Simulation summary

formula	space group	system	theory	remark	result	lab value
monoclinic K2S7Sb4	C2/c	-	r²SCAN+rVV10	-	cell volume per atom 26.9 Å³/atom	volume 27.20 Å³/atom (diffraction)
CaLaPd	I4mm	-	r2SCAN	-	e-ph resistivity at 300 K (I ∥ ab) 43.51 micro-ohm cm; phonon-limited resistivity along the c axis at 300 K 63.88 micro-ohm cm; electron-phonon mass enhancement parameter λ 0.514; electronic MFP λe (T = 300 K) 3.776 nm	-
Sr2ZnP2	Ibam	Sr vacancy	HSE06	-	(0/+2) charge transition level above the VBM 0.22 eV; (0/+2) charge transition level below the CBM 1.18 eV; (-2/0) charge transition level above the VBM 0.29 eV; (-2/0) charge transition level below the CBM 1.11 eV	-
orthorhombic Ti2Rh3 intermetallic	Immm	-	PET-MAD-S 1.6 (machine-learned potential)	-	lowest ω_opt(Γ) (< 0 if imaginary) 84.49 1/cm	-
BaSrHf2O6	P4/mmm	(100) surface	r2SCAN	-	specific surface energy 1.24 J/m2	-
SrNb8O14	Pbam	-	r2SCAN	-	cell volume per atom 12.3 Å³/atom	volume 12.34 Å³/atom (diffraction)
tetragonal Cu2F2SSr2Te	P4mm	-	r2SCAN	signs depend on the cell's orientation	piezoelectric charge coefficient d15 2.1 pC/N; piezoelectric charge coefficient d31 -0.1 pC/N; piezoelectric charge coefficient d33 1.5 pC/N	-
hexagonal VNi6Pt intermetallic	P-6m2	-	r2SCAN	-	V-site Vzz -1.27 ×10²¹ V/m²; asymmetry parameter η of the V EFG tensor 0.00; unsigned quadrupole coupling constant (QCC) of V 1.59 MHz; highest zero-field quadrupole resonance frequency of the V nuclei 0.341 MHz	-
high-pressure clinoenstatite (MgSiO3)	C2/c	at 8 GPa	PBEsol	-	lowest ω_opt(Γ) (< 0 if imaginary) 161.7 1/cm	-
hexagonal Ti2AlC(0001)/cubic BP(110) stack	-	-	r²SCAN+rVV10 with HSE06 band edges	this method failed a lab check: a barrier's change between two metals on one substrate	electron Schottky barrier 1.20 eV; hole Schottky barrier 0.75 eV	-
Mg6SO3Se2	P1	+3% biaxial strain in the (100) plane, other dimensions held	PBEsol	-	calculated energy gap 1.45 eV	-
tetragonal Ca3La intermetallic	P4/nmm	-	r2SCAN	-	shear modulus 11.1 GPa; Young's modulus of elasticity 27.9 GPa; Poisson's ratio ν 0.25; density 2.56 g/cm3; modulus of hydrostatic compression 18.9 GPa; universal anisotropy 2.3	-
TlIn2UI6	R3	-	r²SCAN+U	-	calculated energy gap 2.16 eV	-
monoclinic La3Rh2Ga3 intermetallic	C2/m	-	r2SCAN	-	unscreened plasma frequency 2.85 eV; root-mean-square Fermi velocity 4.01 ×10⁵ m/s; bulk resistivity × electron mean free path 25.7 ×10⁻¹⁶ Ω m²; lowest plasma frequency ωp 2.43 eV; Drude plasma energy (maximum over directions) 3.32 eV; ρλ product along the best axis 19.7 ×10⁻¹⁶ Ω m²	-
rhombohedral yttrium tungsten oxide Y6WO12	R-3	O 1s, reference: IrO2, in space group 136	r2SCAN	-	EB referred to the valence-band maximum (VBM) 527.71 eV; core-level shift (CLS) -2.29 eV; initial-state contribution to the core-level shift -3.84 eV; screening contribution to the core-level shift 1.55 eV	-
monoclinic CMnMoSi2Y2	Cm	-	r2SCAN	-	unsigned quadrupole coupling constant (QCC) of Mn 25.2 MHz; highest zero-field quadrupole resonance frequency of the Mn nuclei 6.89 MHz; C-site Vzz -2.78 ×10²¹ V/m²; asymmetry parameter η of the C EFG tensor 0.44	-
triclinic C8HCsN4O2	P-1	conduction electrons	r²SCAN + SOC	The electrons are so heavy that they may hop rather than move in bands, which the calculation assumes	Seebeck coefficient (1e+18 cm⁻³ doping, 900 K) -779 μV/K; Seebeck coefficient (1e+19 cm⁻³ doping, 900 K) -588 μV/K; Seebeck coefficient (1e+20 cm⁻³ doping, 900 K) -390 μV/K; Seebeck coefficient (1e+21 cm⁻³ doping, 900 K) -187 μV/K	-
tetragonal BO4V	I-4	-	r2SCAN	-	Fröhlich α (electrons) 3.50; dimensionless Fröhlich hole–phonon coupling constant 3.16; mean longitudinal optical phonon energy 128 meV	-
MnCr2GeTe6	R3	-	r²SCAN+rVV10	-	average net Bader charge per Mn atom 0.91 e; average net Bader charge per Cr atom 0.99 e; average net Bader charge per Ge atom 0.45 e; average net Bader charge per Te atom -0.56 e	-
LiCr2P3O10	P21/m	-	r²SCAN+U	-	E_f -2.38 eV per atom	-
LaS2	Pnma	at 600 K	r2SCAN	-	frequency ω at which the normalized cumulative κL of 100 nm grains reaches 50% 61 1/cm; frequency ω at which the normalized cumulative κL of 100 nm grains reaches 90% 141 1/cm	-
tetragonal vanadium iron telluride V4FeTe4	I4/m	-	PET-OMat-S (machine-learned potential)	-	E_f -0.29 eV per atom	-
hexagonal ytterbium cobalt germanide YbCo6Ge6	P6/mmm	-	r2SCAN	-	average imaginary part of the interband relative permittivity (800–2500 nm) 36	-
In2Ga2PSbAs2	Pm	-	HSE06	-	calculated direct band gap 0.535 eV; mh* (harmonic average over directions) 0.096 m_0	-
monoclinic Sc2Co2Ga3 intermetallic	C2/m	-	r2SCAN	-	elastic stiffness C44 98.3 GPa; elastic stiffness C55 67.5 GPa; elastic stiffness C66 41.4 GPa; elastic stiffness C15 3.4 GPa; elastic stiffness C25 -2.2 GPa; elastic stiffness C35 27.4 GPa	-
monoclinic CsFO3S	P2_1/c	-	r2SCAN	-	F_vib including zero-point energy at 50 K 76 meV per atom; F_vib including zero-point energy at 100 K 70 meV per atom; F_vib including zero-point energy at 200 K 51 meV per atom; F_vib including zero-point energy at 298 K 24 meV per atom; F_vib including zero-point energy at 600 K -93 meV per atom; F_vib including zero-point energy at 1000 K -299 meV per atom	-
tetragonal francium neptunium oxide Fr4NpO5	I4	-	r²SCAN+U	-	magnitude of the Np spin magnetic moment with spin-orbit coupling 0.92 μ_B; total spin moment (SOC included) 0.94 μB per formula unit	-
triclinic cesium sodium titanium oxide CsNa3TiO4	P-1	-	r2SCAN	-	shortest Ti–O distance 1.83 Å; shortest Na–O distance 2.25 Å; shortest Cs–O distance 2.98 Å	-
wurtz-kesterite Ag2CdS4Sn	-	conduction electrons	r²SCAN + SOC	-	Seebeck coefficient (1e+18 cm⁻³ doping, 300 K) -250 μV/K; Seebeck coefficient (1e+19 cm⁻³ doping, 300 K) -93 μV/K; Seebeck coefficient (1e+20 cm⁻³ doping, 300 K) -27 μV/K	-
cubic thallium platinum chloride Tl2PtCl6	Fm-3m	at 300 K	r²SCAN+rVV10	-	phonon frequency below which 50% of the heat is carried 23 1/cm; phonon frequency below which 90% of the heat is carried 79 1/cm	-
tetragonal B2CNdRh2	I4/mmm	-	r2SCAN	-	intensity reflection coefficient at 450 nm 52 %; intensity reflection coefficient at 550 nm 49 %; intensity reflection coefficient at 633 nm 48 %; intensity reflection coefficient at 650 nm 48 %	-
GaGeO3	P-31m	at 300 K	r2SCAN	-	κph ∥ a 30 W m⁻¹ K⁻¹; b-axis lattice thermal conductivity 30 W m⁻¹ K⁻¹; κph ∥ c 20 W m⁻¹ K⁻¹	-